Calculated properties

| Compound | Space group | Method | Volume [Å³/atom] | observed |
|---|---|---|---|---|
| As1 C1 Ta2 Ti1 | Cmcm, #63 | DFT (r2SCAN) | 14.2 | - |
| Tl3In3TeS2 | P31m | DFT (r2SCAN) | 29.7 | - |
| LuCuS2 | P3m1 | DFT (PBEsol) | 18.8 | LuCuS2 (Pnma): volume = 20.06 Å³/atom (diffraction) |
| N1 S1 Th1 Tl1 | P3̄m1, #164 | hybrid DFT (HSE06) | 24.3 | - |